Simulation summary

crystal; symmetry; experiment; method; compression modulus [GPa]
mullite-type Bi₂Ga₄O₉; -; bulk modulus 102 GPa (synchrotron powder XRD in diamond anvil cell); revPBE; 80
Sr2BiSb2; Immm; -; r2SCAN+rVV10; 43
tetragonal tantalum gallium boride (Ta₅GaB₂); I4/mcm; -; r²SCAN; 236
monoclinic AsGaIn₆P₂Sb₄; Cm; -; PET-MAD-S 1.6+D3(BJ) (machine-learned potential); 51
monoclinic BH₃NaO₁₀P₂V; C2/c; -; r2SCAN+U; 64
rhombohedral lithium aluminum titanium oxide (LiAlTi₂O₆); R3; -; r²SCAN; 166
Pd2PtSn4; C2/m; -; r²SCAN; 96
cubic tantalum beryllium gallium carbide (Ta₃Be₂GaC); Fd3̄m; -; r²SCAN; 203
monoclinic At₆F₃La₂Y; Cm; -; rVV10; 30
tetragonal intermetallic VFePt₆; P4/mmm; -; r²SCAN; 253
monoclinic As₂La₄SeSi; P2/m; -; r2SCAN+rVV10; 68
Sr5Ti5O13; P-1; -; r²SCAN; 140